DFT-HSE06 run on Cs2NpO2Br4 [C2/m] finished: largest absolute integrated magnetization in any Np atomic sphere = 0.83 μB
DFT-r2SCAN run on calcium palladium silicide Ca2Pd12Si7 [P-3] finished: plasma frequency ωp = 2.75 eV, root-mean-square Fermi velocity = 3.64 ×10⁵ m/s, figure of merit ρ0λ = 26.1 ×10⁻¹⁶ Ω m², smallest principal plasma frequency = 2.34 eV, largest principal plasma frequency = 3.41 eV, ρλ product along the best axis = 16.7 ×10⁻¹⁶ Ω m²
DFT-r2SCAN run on TaPt3 [P63/mmc] finished: imaginary part of the interband dielectric function at 3 eV = 29, imaginary part of the interband dielectric function at 5 eV = 11
DFT-PBEsol run on intermetallic PtNi3(010) slab [C2/m], 5.2 Å slab finished: work function = 4.85 eV
DFT-r2SCAN run on Tb2Mn3Cu9P7 [P-6] finished: formation energy = -0.58 eV atom⁻¹
r2SCAN+U run on barium cobalt niobium oxide Ba3CoNb2O9 [P-3m1], T = 600 K finished: a-axis lattice thermal conductivity of a single 100 nm grain = 2.4 W/mK, intragranular κ_lat along the b axis (grain size 100 nm) = 2.4 W/mK, intragrain lattice thermal conductivity along c for a grain size of 100 nm = 2.0 W/mK
r2SCAN + spin-orbit coupling run on YCuPb [P63mc] (remark: The undoped crystal's own electrons and holes change the coefficient by 10 μV/K or more up to 10²⁰ per cm³ at 300 K, up to 10²⁰ at 600 K and up to 10²¹ at 900 K, and the second set's often at heavier doping and lower temperature too. Those values, of which some even have their sign reversed, hang on the overlap, and on giving electrons and holes the same relaxation time. r2SCAN can close a real gap. HSE06 gives these bands no gap) finished: intrinsic conductivity per unit relaxation time (σ/τ) at T = 300 K = 65 ×10¹⁸ per Ω m s, intrinsic conductivity per unit relaxation time (σ/τ) at T = 600 K = 65 ×10¹⁸ per Ω m s, intrinsic conductivity per unit relaxation time (σ/τ) at T = 900 K = 66 ×10¹⁸ per Ω m s
r2SCAN+rVV10 run on CsNaSr2Ru6As6 [P4mm] finished: net magnetic moment μ = 0.00 μB per atom
r2SCAN+rVV10 run on K3La2PaSe6 [C2/m] finished: K 3p PDOS per atom integrated over occupied states = 6.0, EF-referenced center of mass of the occupied K 3p partial DOS = -15.40 eV, La 5d PDOS per atom integrated over occupied states = 1.8, La 4f PDOS per atom integrated over occupied states = 0.2, EF-referenced center of mass of the occupied La 4f partial DOS = -3.28 eV, Pa 6d PDOS per atom integrated over occupied states = 2.3
DFT-r2SCAN run on Ca5Bi3O12 [P-62m], (0001) surface, ending in Ca5O6 over Bi3O6 and, on the other side, ending in Bi3O6 over Ca5O6 finished: γ_avg = 1.10 J/m2, mean direction-averaged surface stress (tensile positive) = 1.2 N/m
DFT-r2SCAN run on yttrium iron germanide YFe4Ge2 [P42/mnm], (100) slab, top layer Ge, then Fe finished: average surface stress (fxx + fyy)/2 (positive in tension) = 0.5 N/m
PET-OMat-S (machine-learned potential) run on yttrium manganese ruthenium silicide Y2Mn3RuSi4 [P-4m2] finished: incompressibility = 131 GPa
DFT-HSE06 run on MgHg4SeTe4 [Imm2], at 1 GPa finished: calculated Eg^dir = 0.388 eV
DFT-r2SCAN run on ordered TaAs0.5P0.5 [Pmc21] finished: formation energy = -0.72 eV atom⁻¹
DFT (LDA) run on cadmium mercury thallium chloride CdHg3Tl4Cl4 [I-42m] finished: average DOS within approximately ±0.4 eV of the Fermi level = 0.087 states/eV per atom
DFT-r2SCAN run on InAuSb2 [Pmm2], on the lattice of InGaSb2 (remark: doubtful: the cells may differ in a second way, such as a distortion that only some of them made, so their differences needn't come from the stated change) finished: lowest zone-center optical phonon frequency (negative if imaginary) = 17.60 1/cm
r2SCAN+U+rVV10 run on CsLiCoBr4 [P21/m] finished: Cs 5p PDOS per atom integrated over occupied states = 6.0, occupied Cs 5p band center relative to the valence band maximum = -7.14 eV, Co 3d PDOS per atom integrated over occupied states = 7.3, occupied Co 3d band center relative to the valence band maximum = -3.45 eV, Br 4p PDOS per atom integrated over occupied states = 5.6, occupied Br 4p band center relative to the valence band maximum = -1.76 eV
r2SCAN with HSE06 band edges run on lithium lead oxide Li8PbO6 [R-3], F_O defect finished: full width at half maximum of the emission band at 300 K for hole capture at charge 0 = 0.75 eV
DFT-r2SCAN run on scandium sulfide Sc4S3 [Cmmm] finished: elastic constant C44 = 44.7 GPa, elastic constant C55 = 79.0 GPa, elastic constant C66 = 41.8 GPa
DFT-HSE06 run on VCrPt4 [Pmmm], +3% uniaxial strain along [010], other dimensions held finished: calculated electronic band gap = 0.00 eV
DFT-r2SCAN run on sodium strontium niobium phosphide Na5SrNbP4 [Cc] finished: average Bader volume per Na atom = 10.8 Å^3, average Bader volume per Sr atom = 20.0 Å^3, average Bader volume per Nb atom = 15.9 Å^3, average Bader volume per P atom = 45.6 Å^3
DFT-r2SCAN run on CaPdO(AsO4) [P-1] finished: absolute value of eQV_zz/h at the arsenic nucleus = 41.5 MHz, As NQR frequency ν_NQR (highest line) = 22.0 MHz
DFT-PBEsol run on chalcopyrite ZnGeAs2, under biaxial strain of +2% in the (100) plane finished: cell volume per atom = 22.8 Å^3/atom; vs measured: unstrained ZnGeAs2 (I-42d): volume = 22.40 Å³/atom (diffraction)
DFT-r2SCAN run on yttrium gallium silicide Y2GaSi2 [C2/m] finished: average Bader charge of Y = 1.56 e, average Bader charge of Ga = -0.75 e, average Bader charge of Si = -1.18 e
HSE06+BSE run on NaBHfO4 [I-4] finished: binding energy E_bind of the lowest momentum-direct exciton = 0.936 eV, n(589 nm) with excitonic effects = 1.743
DFT-r2SCAN run on yttrium silver fluoride YAg2F5 [Pnma] finished: average frequency weighted by the Ag partial VDOS = 82 1/cm, average frequency weighted by the Y partial VDOS = 193 1/cm, average frequency weighted by the F partial VDOS = 246 1/cm
r2SCAN+rVV10 run on potassium terbium erbium selenide K4Tb3ErSe8 [R-3m] finished: m*_DOS (electrons) = 1.1 mₑ, CB effective density of states at 300 K = 2.8e+19 per cm³, energy separation to the next conduction band = 0.01 eV, mh* = 0.69 mₑ, hole DOS effective mass = 1.3 mₑ, valence-band effective DOS at 300 K = 3.9e+19 per cm³
DFT-r2SCAN run on BaGa2O4 [Ama2] finished: position of the strongest Raman peak = 432 1/cm, percentage of the total Raman spectral area in the strongest line = 21, Raman scattering efficiency of the most intense mode = 46 ×10⁻⁹ per cm per sr, total Raman efficiency S_tot = 220 ×10⁻⁹ per cm per sr, average electronic dielectric constant = 3.22
r2SCAN with HSE06 band edges run on BiB2O4F [P32], Bi vacancy, in the growth that favours it most (remark: further charges may be stable) finished: E_f(q = +2, EF = E_VBM) = 2.29 eV, E_f(q = +1, EF = E_VBM) = 3.31 eV, E_f(q = 0, EF = E_VBM) = 4.92 eV, E_f(q = -1, EF = E_VBM) = 6.72 eV, E_f(q = -2, EF = E_VBM) = 8.34 eV, E_f(q = -3, EF = E_VBM) = 10.64 eV
DFT-r2SCAN run on InSnIBr2 [C2/m] finished: me* = 0.38 mₑ
DFT-r2SCAN run on BaNi2Zn [R-3m] finished: Ba 5d projected DOS at the Fermi level (states/eV per Ba atom) = 0.47, Ni 3d projected DOS at the Fermi level (states/eV per Ni atom) = 0.69, Zn 3d projected DOS at the Fermi level (states/eV per Zn atom) = 0.018
WC run on zirconium palladium indium phosphide Zr2Pd2InP [I-42d] finished: median optical transition energy = 2.370 eV